Crystal  Symmetry  experiment  Method  Result
CaZn2N2  P-3m1  band gap 1.9 eV (crystalline CaZn2N2, powder, 300 K, optical absorption)  r2SCANh  computed band-gap energy 1.8 eV
V3MoAl  P-1  -  DFT (r2SCAN)  average partial charge on vanadium by Bader partitioning 0.28 e; average partial charge on molybdenum by Bader partitioning -0.73 e; average partial charge on aluminum by Bader partitioning -0.10 e
ScNi4P2  P42/mnm  -  DFT (r2SCAN)  abs(CQ) for Ni 6.62 MHz; highest-frequency Ni NQR line 3.31 MHz; EFG Vzz (P) 1.03 ×10²¹ V/m²; P-site field-gradient asymmetry parameter 0.23
RbPb2Br5  I4/mcm  -  r2SCAN+rVV10  distance to the convex hull 0.0 meV per atom; cohesive energy per atom 3.13 eV per atom; mass density 5.88 g/cm³; E_form (SOC) -1.253 eV per atom